We ran DFT (PBEsol) on hcp Y (space group P63/mmc) (+1% biaxial strain in the (0001) plane) and found that its ε_zz (z normal to the (0001) plane) is -0.579 %. We ran DFT (PBE) on NbVN₂ (space group P-6m2, no. 187) and found that its density of electronic states g(E) within roughly 0.2 eV on either side of the Fermi level is 0.300 states/eV per atom and its average band velocity magnitude at E_F is 3.270 10⁵ m/s. When antifluorite Na₂S (space group Fm-3m, no. 225) (at 8 GPa) is calculated with LDA (VWN), the m_e* is 0.28 m0. When Ti₂CaN₂Cl₄ (space group C2/m, no. 12) is calculated with r²SCAN+rVV10, the ΔE_f is -2.01 eV per atom. We ran HSE06 hybrid DFT on ceria (CeO₂) (space group Fm-3m, no. 225) (-2% uniaxial strain along [111]) and found that its calculated E_g (direct) is 3.776 eV. Experiment gives unstrained CeO2 (cubic fluorite, Fm-3m) a smallest direct gap of 3.27 eV (powder, UV-vis absorption). We ran r2SCAN meta-GGA on AlBaGeH (space group P3m1, no. 156) (-1% biaxial strain in the (0001) plane) and found that its atomic volume is 21.2 Å³ per atom. As measured, unstrained AlBaGeH (P3m1) has a volume of 21.32 Å³/atom (300 K, diffraction). We ran PET-OMat-S (machine-learned potential) on rock-salt PbTe (+0.5% biaxial strain in the (001) plane) and found that its atomic volume is 35.8 Å³ per atom. In experiments on unstrained PbTe (Fm-3m), the volume is 33.61 Å³/atom (298 K, diffraction). We ran G₀W₀@r²SCAN on BiClF2 (space group P-3m1) (start: r²SCAN) and found that its lowest direct QP gap from one-shot GW starting from r2SCAN is 4.59 eV and its smallest vertical gap minus band gap by single-shot GW on r2SCAN orbitals is 0.00 eV. When NbCo4Pt3 (space group P-4m2) is calculated with r2SCAN meta-GGA, the largest atomic magnetic moment is 2.13 μ_B, the saturation magnetisation μ_0M_s is 0.73 T, the abs((N_↑ − N_↓)/(N_↑ + N_↓)) at E_F is 65 % and the lowest energy among non-FM spin configurations, referenced to FM is 22.7 meV per magnetic atom. When Co₂Rb₂O₅ (space group R32, no. 155) is calculated with r2SCAN meta-GGA, the density is 3.39 g cm⁻³ and the cohesive energy is 4.13 eV per atom. We ran r²SCAN+U on beta-CrPO₄ and found that its density is 3.93 g cm⁻³. We ran PBEsol+DMFT at 600 K with a fixed double counting, paramagnetic on Ta3Co2B3Te (space group C2/m) (double counting: fixed, kelvin: 600) and found that its DMFT gap in the paramagnetic phase is 0.0 eV, its mass enhancement m*/m from DFT+DMFT is 1.2, its Sommerfeld constant per formula unit calculated within DMFT is 12.6 mJ/(mol K²), its maximum persistent local magnetic moment along one axis in the paramagnetic state (DMFT) is 0.2 μ_B and its maximum DMFT instantaneous local moment √⟨m_z²⟩ is 1.44 μ_B. When bilayer Ruddlesden-Popper Mo₂Sr₃O₇ (double counting: following, kelvin: 600) is calculated with PBEsol+DMFT at 600 K, paramagnetic, the DMFT gap in the paramagnetic phase is 0.0 eV, the mass enhancement m*/m from DFT+DMFT is 1.8, the Sommerfeld constant per formula unit calculated within DMFT is 36.1 mJ/(mol K²), the maximum persistent local magnetic moment along one axis in the paramagnetic state (DMFT) is 0.8 μ_B and the maximum DMFT instantaneous local moment √⟨m_z²⟩ is 1.83 μ_B. When Si₃I₈ (space group C2, no. 5) is calculated with rev-vdW-DF2, the atomic volume is 39.0 Å³ per atom. When Sn₂SrAs₂ (space group R-3m, no. 166) is calculated with r2SCAN meta-GGA, the atomic volume is 28.0 Å³ per atom. Measurements on it find a volume of 27.27 Å³/atom (diffraction). We ran an optimally tuned hybrid (PBE-based) on OsSi₃P₃H (space group Cmc2₁, no. 36) and found that its tuned short-range exact-exchange admixture is 9.9 % and its Wannier spread Ω of the orbital used for tuning is 2.47 Å². We ran DFT-LDA on a 2D form of Sn₃SSe₅ (space group Cm, no. 8) (1 layer) (remark: doubtful) and found that its surface ionization potential (IP) is 6.15 eV. We ran r²SCAN+rVV10 on TlKTe₂ (space group I4/mcm, no. 140) (remark: without LO-TO splitting) and found that its ω_max(Γ) is 153 cm⁻¹. When CrNiI₅ (space group Cm, no. 8) is calculated with r²SCAN+rVV10, the atomic volume is 31.6 Å³ per atom. We ran DFT (PBE) on PtCu (space group P-6m2, no. 187) and found that its atomic volume is 14.1 Å³ per atom. When Gd(OH)S (space group P21/m) is calculated with r²SCAN+rVV10, the density is 5.40 g cm⁻³, the signed distance to the hull of all other phases (positive above) is -18 meV per atom and the cohesive energy is 5.39 eV per atom. We ran r²SCAN+rVV10 on rhombohedral SbI3 (space group R-3) and found that its atomic volume is 41.2 Å³ per atom. In the lab, it shows a volume of 42.20 Å³/atom (diffraction). We ran r2SCAN meta-GGA on CsInMo2O8 (space group P-3m1) and found that its magnetization M is 0.00 Bohr magnetons per atom. When Be₂Na₂AsP (space group Pmmn, no. 59) is calculated with r2SCAN meta-GGA, the magnetization M is 0.00 Bohr magnetons per atom. When BeTa₄B₇ (space group P-6m2, no. 187) (compare: mixture) is calculated with BEEF-vdW, the energy of formation ΔE_f at the BEEF-vdW level is -0.675 eV per atom, the BEEF-vdW ensemble standard deviation of the formation energy is 0.117 eV per atom, the uncertainty in the energy above the competing-phase mixture is 23 meV per atom and the share of ensemble functionals that energetically favor it over the mixture of competing phases is 17 %. When OsY₂La₂Br₄ (space group C2/c, no. 15) (temperature: 300) is calculated with r2SCAN meta-GGA, the LTC in the direction of easiest heat flow at 300 K from the phonon Boltzmann equation at the r2SCAN level is 1.33 W m⁻¹ K⁻¹, the lowest directional κ_L at 300 K (r2SCAN, phonon BTE) is 0.56 W m⁻¹ K⁻¹, the lattice thermal conductivity anisotropy ratio κ_max/κ_min at 300 K (BTE, r2SCAN) is 2.37, the isotopically pure average lattice thermal conductivity at 300 K (r2SCAN, BTE) is 0.84 W m⁻¹ K⁻¹, the mean relative phonon linewidth at 300 K (r2SCAN) is 2.6 % and the relative coherence contribution to the lattice thermal conductivity at 300 K (r2SCAN) is 16 %. We ran r2SCAN meta-GGA on Fe₄Ca₄O₁₁ (space group Pm, no. 6) and found that its density is 4.30 g cm⁻³ and its cohesive energy is 5.39 eV per atom. We ran r2SCAN meta-GGA on Y₂Lu₃Ge₃ (space group Amm2, no. 38) and found that its density is 8.07 g cm⁻³, its signed distance to the hull of all other phases (positive above) is 0 meV per atom, its cohesive energy is 5.00 eV per atom and its density of states at the Fermi energy is 0.46 per eV per atom. When Cu₂YBS₄ (space group I-42m, no. 121) is calculated with HSE06 hybrid DFT, the calculated minimum direct band gap is 0.96 eV. When ThLa₄ (space group P-3m1, no. 164) is calculated with r2SCAN meta-GGA, the atomic volume is 36.3 Å³ per atom. We ran r²SCANh on wurtzite ZnSe (space group P6₃mc, no. 186) and found that its calculated band gap is 2.52 eV. In experiments on it, the band gap is 2.8 eV (wurtzite). We ran PBE0@PBE on SnSi3C4 (space group P-43m) (-0.5% uniaxial strain along [111]) and found that its calculated E_g (direct) is 3.130 eV.